Simulation summary

DFT (r2SCAN) predicts that BaAu11Si [C2/m] has a ratio of absorption cross-section to particle volume for a small sphere suspended in water at wavelengths of 400 to 700 nm of 24 μm²/μm³ and a ratio of absorption cross-section to particle volume for a small sphere suspended in water at wavelengths of 700 to 1350 nm of 3.9 μm²/μm³. DFT (r2SCAN) predicts that PdAuSn4 [P4/mmm] has a ratio of absorption cross-section to particle volume for a small sphere suspended in water at wavelengths of 400 to 700 nm of 16 μm²/μm³ and a ratio of absorption cross-section to particle volume for a small sphere suspended in water at wavelengths of 700 to 1350 nm of 3.2 μm²/μm³. rev-vdW-DF2 predicts that barium calcium tungsten oxide (Ba2CaWO6) [C2/m] (ε_[001] = +2%, uniaxial) has a computed min. direct gap of 2.910 eV. When unstrained Ba2CaWO6 (I4/m) is measured, the band gap is 3.6 eV (powder, diffuse reflectance). hybrid DFT (HSE06) predicts that ZnPdO3 [C2/m] has a computed bandgap of 1.8 eV. r2SCAN+rVV10 predicts that PbIn2I6 [R3] has a computed minimum direct energy gap of 1.42 eV and a computed Eg^SOC of 1.10 eV. DFT (r2SCAN) gives RbZn2I5 [C2] a mean atomic volume of 42 Å3/atom. DFT (r2SCAN) gives amorphous silicon calcium lanthanum oxide (Si0.64Ca0.29La0.07O1.675) (remark: a learned potential made the glass) an εs of 7.633. DFT (r2SCAN) predicts that CuFe2Rh3S8 [R3m] (600 K) has a κL along a of 5.0 W/(m·K), a LTC along the b-axis of 5.0 W/(m·K) and a lattice thermal conductivity κl in the c direction of 3.5 W/(m·K). DFT (r2SCAN) predicts that ScNi5 [F-43m] (remark: metallic, and in good metals electrons carry most of the heat) has a Pugh's ratio B/G of 2.01, a longitudinal sound velocity vL of 6.15 km/s, a transverse speed of sound of 3.36 km/s, a Debye velocity of 3.75 km/s, a Debye temperature θD of 485 K and a minimum lattice thermal conductivity κ_min of 1.4 W/(m·K). hybrid DFT (HSE06) predicts that Al on Si's site next to interstitial Li in α-quartz SiO2 [P3221] has a complex binding energy (energy released on pairing) for EF at the VBM of 0.14 eV, a complex binding energy (energy released on pairing) for EF at midgap of 1.36 eV and a complex binding energy (energy released on pairing) for neutral defects of 7.47 eV. r2SCAN+U predicts that Rb2NaFeO4 [C2] has a ΔEf of -1.5 eV atom⁻¹. r2SCAN shifted to the HSE06 gap predicts that K2BaSb2O7 [I4/mmm] has a RI at 589 nm (polarization ⊥ c) of 2.20 and a refractive index along the c axis at 589 nm of 2.12. hybrid DFT (HSE06) predicts that Sr2SbH [P4/nmm] (remark: doubtful: it includes the strain energy of another functional's geometry) has a ΔEf of -1.0 eV atom⁻¹. DFT-PBEsol predicts that ZrPd8 [I4/mmm] has a mean atomic volume of 15 Å3/atom. r2SCAN+rVV10, harmonic gives Ag4CuI5 [I-4] (element: Ag) a r2SCAN+vdW rms vibrational amplitude of Ag per Cartesian direction at 298 K of 0.266 Å. DFT (r2SCAN) gives CaZrV2O8 [I-4m2] a mean longitudinal optical phonon energy of 69 meV. LDA+U predicts that PbCdF4 [P4/mmm] has a directionally averaged hole effective mass (harmonic mean) of 2.225 m0. DFT (r2SCAN) gives BWO (Bi2WO6) [P2/c] a magnetization M of 0.0 μB per atom. Kwant, on bands from HSE06 with spin-orbit coupling predicts that wurtzite-stannite Cu2CdSiSe4 has a forward peak current density of the tunnel junction of 1.4 log₁₀ of A/cm², a zero-bias tunneling resistance of -3 log₁₀ of Ω cm² and a tunnelling current density under 0.3 V reverse bias of 3.35 log₁₀ of A/cm². HSE12s predicts that calcia (CaO) [Cmcm] has a computed min. direct gap of 5.146 eV. In experiments on CaO (NaCl type, Fm-3m), the smallest direct gap is 6.88 eV (single crystal, 2 K, direct gap at X point). DFT (r2SCAN) predicts that anatase titania(001) surface (O-terminated, with Ti beneath) has an occupied surface-state energy referenced to the valence band top of 0.37 eV and a directionally averaged tensile surface stress of 2.7 N/m. r2SCAN with spin–orbit coupling predicts that LaPaSi2O8 [I-4m2] has a VB spin splitting of 0.00 meV and a conduction band spin-splitting energy of 37 meV. DFT (r2SCAN) gives EuBi2O4I [P4/mmm] a number of electrons in occupied 5d states per Eu atom of 1.1, a mean energy of the filled europium 5d states measured from the valence band edge of -3.24 eV, a number of electrons in occupied 4f states per Eu atom of 6.2, a mean energy of the filled europium 4f states measured from the valence band edge of -1.04 eV, a number of electrons in occupied 6s states per Bi atom of 1.7 and a mean energy of the filled bismuth 6s states measured from the valence band edge of -8.63 eV. r2SCAN shifted to the HSE06 gap gives FrLa2F7 [Cmmm] a direct absorption onset at α = 1 μm⁻¹ of 8.36 eV, a computed onset energy in excess of the band gap Eg of 0.23 eV, a direct absorption onset at α = 10 μm⁻¹ of 8.77 eV, an α_dir(589 nm) of 0.00 per μm and an ideal solar conversion efficiency of a 0.5 micron thick PV cell without phonon-assisted absorption of 0.0 %. r2SCAN with HSE06 band edges gives RhGa/F-terminated diamond (110) (remark: this method failed its lab check) a Schottky barrier to the conduction band of 0.88 eV and a Schottky barrier to the valence band of 4.42 eV. r2SCAN+U+rVV10 predicts that Ge2VF8 [P-1] has an elastic constant C44 of 16.7 GPa, an elastic constant C55 of 6.7 GPa, an elastic constant C66 of 4.3 GPa, an elastic constant C14 of -1.6 GPa, an elastic constant C15 of 0.1 GPa and an elastic constant C16 of -2.7 GPa. r2SCAN with HSE06 band edges predicts that F replacing O in magnesium selenite (MgSeO3) [Pnma] (Wyckoff 8d, x = 0.18, y = 0.08, z = 0.36) has a zero-phonon line for electron capture in charge state +1 of 3.20 eV, a lattice relaxation energy for electron capture by the +1 charge state of 1.87 eV, a mean phonon energy ħω for electron capture at q = +1 of 35 meV, a lower bound on the Huang–Rhys factor S for electron capture in charge state +1 of 54.0, a classical electron capture barrier for charge state +1 of 0.23 eV and a peak emission energy Eem for electron capture at charge +1 (if radiative) of 1.33 eV. hybrid DFT (HSE06) predicts that CuZn2AlTe4 [I-42m] has an electronic dielectric constant of 7.59, an index of refraction (n) of 2.75, a linear birefringence of 0.002, a below-gap reflectance of 0.218 and an electronic polarizability αe of 36.2 Å³ per formula unit. r2SCAN+U predicts that BiNiF5 [C2/c] has a valence-band hole effective mass at an angle of 7° to the reciprocal axis a* of 1.9 m0, a hole effective mass at 7° from the c axis of 3.2 m0 and a hole effective mass along b of 3.7 m0. r2SCAN+rVV10 with HSE06 band edges predicts that the Ca2SnO4 (101) [Pbam]/Ag2GeO3 (001) [P212121] interface has an Ev(film) - Ev(substrate) of -0.988 eV and an Ec(film) - Ec(substrate) of 2.25 eV. r2SCAN+D3(BJ) gives Ge3SeS5 [R3] a mean atomic volume of 20 Å3/atom. DFT (r2SCAN) gives AgAu2Zn6 [C2/m] (remark: elastically unstable) an elastic constant C46 of 32.1 GPa.